A V_S (q = 0) center in Y3CuSnS7 (space group P63, No. 173) (6c position, (x, y, z) = (0.08, 0.56, 0.74), sulfur-rich environment) was studied in r²SCAN, where its formation energy equals 1.57 eV.
The (110) surface of Ca3Ir4Si4 (space group I-43m) (ending in half a plane of Ca over Si) was studied in r²SCAN, where its directionally averaged tensile surface stress equals 1.0 N/m.
Ga2GeTe4 (space group I-4, No. 82) was studied in r²SCAN and r²SCAN+rVV10, where its ω_LO,max equals 215 cm⁻¹.
Within r²SCAN, RbAgPtF6 (space group P312, No. 149) (remark: doubtful: two programs disagree under PBEsol) is found to have a lattice constant c of 5.481 Å.
Ta2Mo3Ni (space group R-3m, No. 166) (at the lattice parameters of Ta2V3Ni) was studied in r²SCAN, where its ab-plane electron-phonon resistivity at 300 K equals 48.75 uOhm cm, its phonon-limited resistivity along the c axis at 300 K equals 56.79 uOhm cm, its electron-phonon coupling constant λ equals 0.902 and its electronic mean free path at T = 300 K equals 1.935 nm.
Within r²SCAN, Hf3Nb3Ru10B4 (space group Amm2, No. 38) is found to have an orbital-resolved DOS at E_F for Hf 5d (eV⁻¹ per Hf atom) of 0.13, an orbital-resolved DOS at E_F for Nb 4d (eV⁻¹ per Nb atom) of 0.34, an orbital-resolved DOS at E_F for Ru 4d (eV⁻¹ per Ru atom) of 0.19 and an orbital-resolved DOS at E_F for B 2p (eV⁻¹ per B atom) of 0.099.
Within PBE0, Be on B's site next to Mg on B's site in h-BN (space group P63/mmc) (remark: Be_B–Mg_B(0) has rearranged away from the named sites; Be_B–Mg_B(-1) has rearranged away from the named sites) is found to have a (0/−) thermodynamic transition level above the valence band edge of 2.02 eV.
Ba3Fe2Ge4O14 (space group C2) was studied in r²SCAN+U and HSE06, where its largest thickness-shear coupling k² equals 22.0 %, its thin-film piezo coefficient e31f (max.) equals 1.59 C/m² and its highest figure of merit for piezoelectric energy harvesting equals 20.4 GPa.
Within r²SCAN, B20 PtAl (space group P213) is found to have a DOS(E_F) (with SOC) of 0.17 per eV per atom and a cohesive energy including spin-orbit coupling of 5.45 eV/atom.
Within r²SCAN, MnCuAu2 (space group Pmmn, No. 59) is found to have a mean Bader basin volume V_Bader of Mn of 10.8 Å3, a mean Bader basin volume V_Bader of Cu of 11.9 Å3 and a mean Bader basin volume V_Bader of Au of 19.5 Å3.
SrCa6Mg5 (space group Cmmm, No. 65) was studied in r²SCAN, where its ε_2 at 3 eV excluding the intraband (Drude) term equals 4.0 and its ε_2 at 5 eV excluding the intraband (Drude) term equals 2.8.
PbBi2MgTi2O9 (space group Cm, No. 8) was studied in r²SCAN with the gap of HSE06, with independent particles, where its maximum refractive index over all polarization directions at a wavelength of 450 nm equals 2.43.
MoTc2Ga (space group Fm-3m, No. 225) (spin-orbit: if heavy) was studied in r²SCAN with the coupling to phonons, where its γ (r2SCAN, with SOC correction if any) equals 9.28 mJ/(mol K²).
Sr3Rh3P (space group C2/m, No. 12) was studied in r²SCAN, where its lightness in the CIE L*a*b* color space equals 74, its CIELAB red-green coordinate a* equals -2, its CIELAB b* equals 0.00 and its chroma (C*_ab) equals 2.
SrBiSe2F (space group P4/nmm, No. 129) was studied in r²SCAN+rVV10, where its electron effective mass m* equals 0.18 m₀.
Negative charge carriers (e⁻) in BaGa2O4 (space group Cc, No. 9) was studied in r²SCAN+SOC, where its highest power factor normalised by the relaxation time at 300 K equals 2.6 ×10¹⁰ W/(m K² s), its highest power factor normalised by the relaxation time at 600 K equals 7.2 ×10¹⁰ W/(m K² s) and its highest power factor normalised by the relaxation time at 900 K equals 13 ×10¹⁰ W/(m K² s).
Measurements on MnRuAs (P-62m) find a saturation moment per atom of 1.32 μB (powder, saturation magnetization). MnRuAs (space group P4/nmm, No. 129) was studied in r²SCAN, where its highest magnetic moment on any atom equals 3.95 μ_B, its magnetisation μ_0M equals 0.00 T, its Fermi-level spin polarization magnitude equals 0.00 % and its ferromagnetic stabilization energy relative to the lowest competing magnetic order equals -46.5 meV per magnetic atom.
The (110) surface plane of Cu2BeGeTe4 (space group I-4, No. 82) (CuGeTe2 termination above CuBeTe2) was studied in r²SCAN+rVV10, where its WF equals 5.14 eV.
KP2TeO8 (space group P-3, No. 147) was studied in HSE, where its maximum absolute local magnetic moment on Te (atomic-sphere integration) equals 0.15 μ_B.
Sr3Mn2Sn7 (space group Cmmm) was studied in r²SCAN, where its magnitude of the spin contribution to the manganese magnetic moment in the presence of SOC equals 3.83 μ_B.
Within r²SCAN, YPd2B2C (space group I4/mmm, No. 139) is found to have a plasma frequency ω_p of 4.96 eV, a root mean square (RMS) electron velocity on the Fermi surface of 4.96 ×10⁵ m/s, a λ × ρ_0 of 11.1 ×10⁻¹⁶ Ω m², a minimum plasma frequency of 4.88 eV, a highest plasma frequency ω_p in any direction of 5.11 eV and a ρλ product along the best axis of 10.8 ×10⁻¹⁶ Ω m².
ZnMn4S5 (space group I-4m2, No. 119) was studied in r²SCAN, where its net magnetization equals 0.00 μB per atom.
Within r²SCANh, NiB32As32 (space group P-43m, No. 215) is found to have a formation energy of -0.08 eV/atom.
SrAu3In3 (space group Pmmn) was studied in r²SCAN, where its per-axis rms displacement of Sr atoms from equilibrium at 298 K equals 0.120 Å, its per-axis rms displacement of Au atoms from equilibrium at 298 K equals 0.123 Å and its per-axis rms displacement of In atoms from equilibrium at 298 K equals 0.111 Å.